[DFT-r2SCAN] orthorhombic Lu3Fe6Ge2SiC3 [Cmcm]: K_0 = 145 GPa
[r2SCAN+rVV10] hexagonal CsYbSe2 [P6_3/mmc]: K_0 = 38 GPa; vs measured: bulk modulus 45.8 GPa (powder, 295 K, synchrotron XRD in a diamond anvil cell)
[DFT-PBEsol] Pb2AlTaO6 [Fm-3m]: K_0 = 188 GPa
[DFT-r2SCAN] tetragonal Au4Zn3Ga [I4/mmm]: K_0 = 129 GPa
[r2SCAN+rVV10] monoclinic AgCuS6 [C2/m]: K_0 = 25 GPa
[DFT-r2SCAN] beta′-TiCu4: K_0 = 160 GPa
[DFT-r2SCAN] ErPtBi [F-43m]: K_0 = 102 GPa
[r2SCAN+rVV10] triclinic C12H9Br2NO2S [P-1]: K_0 = 11 GPa
[DFT-r2SCAN] orthorhombic strontium thioaluminate [Cccm]: K_0 = 40 GPa
[DFT-r2SCAN] triclinic LaCuW2O8 [P-1]: K_0 = 86 GPa
[r2SCAN+rVV10] tetragonal MgInBi2 [P4/mmm]: K_0 = 44 GPa
[DFT-r2SCAN] orthorhombic strontium zinc oxide [Pnma]: K_0 = 104 GPa
[MACE-MPA-0 (machine-learned potential)] RuNiCu [P3m1]: K_0 = 198 GPa
[SevenNet-0 (machine-learned potential)] NiAg2Zn3 [P4/mmm]: K_0 = 101 GPa
[DFT-r2SCAN] orthorhombic ZrTi2N [Cmmm]: K_0 = 148 GPa
[PET-OMat-S (machine-learned potential)] hexagonal NbCr6Ge6 [P6/mmm]: K_0 = 166 GPa